Simulation summary

r2SCAN+D3(BJ) gives NOF (#19) (P = 3 GPa) (remark: doubtful: the cells may differ in a second way, such as a distortion that only some of them made, so their differences needn't come from the stated change) a softest optical mode frequency at q = 0 (negative if unstable) of 60.54 cm-1. SevenNet-0 (machine-learned potential) predicts that LaBiAl₂O₆ (#44) (uniaxially strained by -3% along [100]) (remark: without LO-TO splitting) has a highest optical phonon frequency at Γ of 738 cm-1. r2SCAN meta-GGA gives Y₃Rh₉Sn₃Si₂ (#189) a closest Rh–Si contact distance of 2.40 angstrom, a closest Rh–Sn contact distance of 2.71 angstrom and a closest Y–Rh contact distance of 2.88 angstrom. r2SCAN+U predicts that Zn₂NiWO₆ (#14) has a 3d orbital population per Zn atom (occupied states) of 9.9, a centre of gravity of the occupied Zn 3d states with respect to the top of the valence band of -4.76 eV, a 3d orbital population per Ni atom (occupied states) of 8.2, a centre of gravity of the occupied Ni 3d states with respect to the top of the valence band of -2.60 eV, a 5d orbital population per W atom (occupied states) of 3.0 and a centre of gravity of the occupied W 5d states with respect to the top of the valence band of -4.76 eV. r2SCAN meta-GGA predicts that Sc₂HfRu₂ (#65) has a Fermi-level density of states of 0.40 per eV per atom. r2SCAN with HSE06 band edges gives lithium incorporated on the magnesium sublattice in high-pressure clinoenstatite (MgSiO₃) (#15) (crystallographic site 4e, x/a = 0, y/b = 0.73, z/c = 0.25) (remark: further charges may be stable) an emission FWHM at 300 K for electron capture in charge state 0 of 0.84 eV. r2SCAN meta-GGA predicts that Nb₂Co₂InSb (#122) has a mean net atomic charge of Nb from Bader analysis of 1.13 e, a mean net atomic charge of Co from Bader analysis of -0.94 e, a mean net atomic charge of In from Bader analysis of -0.08 e and a mean net atomic charge of Sb from Bader analysis of -0.30 e. r2SCAN with spin–orbit coupling predicts that MnCo2InC (P4/mmm) has a Co orbital magnetic moment (spin quantization axis along [1 1̄ 0]) of 0.066 μB. r2SCAN+rVV10 gives AgC₅O₃NH₄S (#5) a ΔE_hull of 286 meV per atom, a cohesive energy of 4.82 eV per atom and a density of 2.82 g/cm^3. r2SCAN meta-GGA gives CeHf₃O₈ (#2) a static relative permittivity of 25. r2SCAN+rVV10 gives CuAlTe₂ (#6) an average atomic basin volume of copper from Bader analysis of 15.7 Å^3, an average atomic basin volume of aluminum from Bader analysis of 7.5 Å^3 and an average atomic basin volume of tellurium from Bader analysis of 41.1 Å^3. r2SCAN meta-GGA predicts that RbBa3BiO6 (R-3c) has a V_zz(O) of 9.96 ×10²¹ V/m², a quadrupole asymmetry parameter for oxygen of 0.18, an O NQCC (absolute value) of 6.17 MHz and an O NQR frequency ν_NQR (highest line) of 1.84 MHz. HSE06 hybrid DFT predicts that Ca₃Cu₂Zn₂Sb₄ (#164) has a computed E_gap of 0.2 eV. BLYP predicts that LaNiO3 (R-3c) (+1.5% biaxial strain in the (0001) plane) has an electronic density of states near the Fermi level (within about 0.2 eV) of 0.381 states/eV per atom. r2SCANh gives KBaCeTaO₆ (#216) a ΔE_f of -3.2 eV per atom. r2SCAN meta-GGA gives a chemically disordered alloy of Nb₀.₅Al₀.₅B₂ (#191) an alloy mixing energy E_mix of 5.3 meV per atom, an interaction parameter Ω of 0.064 eV per shared site, a density of 5.09 g/cm^3 and a volume in excess of the Vegard's law prediction of 0.3 %. r2SCAN meta-GGA gives a random alloy of Ta5Ge0.75Ga2.25 (I4/mcm) an average nearest-neighbor distance d(Ta–Ge) of 2.77 angstrom, an average nearest-neighbor distance d(Ta–Ga) of 2.78 angstrom, an average nearest-neighbor distance d(Ge–Ga) of 2.58 angstrom and an average Ga–Ga nearest-neighbor distance of 2.53 angstrom. r2SCAN shifted to the HSE06 gap with spin–orbit coupling predicts that Cs₂(OH)At (#11) has a zero-frequency electronic refractive index of 1.77, an ε_inf of 3.12, an index of refraction at 589 nm of 1.82, a long-wavelength birefringence of 0.017, a double refraction for 589 nm light of 0.015 and an Abbe number V_d of 19. GAM predicts that Fe₆InGe (#123) has a ΔE_f of 0.0 eV per atom. r2SCAN+rVV10 predicts that PtS₂ monolayer on a Bi(0001) electrode has a work per unit area to rigidly separate the interface of 0.324 J/m², an interlayer distance of 2.97 angstrom, a WF of the contact of 4.23 eV and a change in vacuum level upon adsorption of the 2D material of 0.553 eV. r2SCAN+rVV10 with HSE06 band edges predicts that Se on As's site in SrMg2As2 (P-3m1) (remark: further charges may be stable) has a (+1/0) thermodynamic transition level above the valence band edge of 1.92 eV and a (+1/0) thermodynamic transition level below the conduction band edge of 0.03 eV. r2SCAN meta-GGA gives Ag₂SnF₆ (#162) (remark: doubtful) a directionally averaged hole effective mass (harmonic mean) of 2.886 mₑ. r2SCAN meta-GGA predicts that LaRh2Zn4 (P42/mnm) has a R at λ = 450 nm of 55 %, a R at λ = 550 nm of 59 %, a R at λ = 633 nm of 57 % and a R at λ = 650 nm of 58 %. r2SCAN+rVV10 gives Pm3̄m BaSnO₃(110)/P4̄m2 InGaAs₂(100) [zincblende (110)], coincidence cell 2 a work of separation W_sep of 1.37 J/m², a minimum distance across the interface d_min of 1.93 angstrom and an interfacial dipole of -0.777 eV. optB88-vdW predicts that Ag₅Cu (#164) has an electronic density of states near the Fermi level (within about 0.2 eV) of 0.274 states/eV per atom. r2SCAN+U gives MnTiO3 (R3c) an atomic volume of 11 Å³ per atom. In the lab, MnTiO3 (R-3) shows a volume of 10.89 Å³/atom (diffraction). r2SCAN+SOC gives the (0001) surface plane of TaSn₂ (#180) (4.9 Å thick) an electronic density of states near the Fermi level (within about 0.2 eV) of 0.740 states/eV per atom. r2SCAN+rVV10 predicts that R3̄m PdCoO₂(011̄2)/Pm3̄m RbHgF₃(110) (remark: this method failed a lab check: work of separation) has a work of separation W_sep of 1.29 J/m². r2SCAN+rVV10 gives the (112̄0) surface plane of CuSbS₃ (#148) (terminated by S over 2 S and Cu₂Sb₂) an occupied surface-state energy relative to the VBM of 0.39 eV and an azimuthally averaged tensile surface stress of 0.0 N/m. r2SCAN meta-GGA gives the (110) surface of Mo5Ru3Al2 (P4/mmm) a γ_surf of 2.6 J/m². r2SCAN meta-GGA predicts that La₂Ir₃Al₉ (#15) has a plasma frequency ω_p of 3.08 eV, a r.m.s. Fermi speed of 4.33 ×10⁵ m/s, a bulk resistivity × electron mean free path of 24.1 ×10⁻¹⁶ Ω m², a minimum unscreened plasma frequency of 2.04 eV, a largest intraband plasma frequency of 3.63 eV and a product of bulk resistivity and mean free path (ρ_0λ) along the optimal axis of 18.1 ×10⁻¹⁶ Ω m². r2SCAN+U predicts that RbBaCrO4 (Pnma) has a mean net atomic charge of Rb from Bader analysis of 0.85 e, a mean net atomic charge of Ba from Bader analysis of 1.64 e, a mean net atomic charge of Cr from Bader analysis of 2.05 e and a mean net atomic charge of O from Bader analysis of -1.13 e.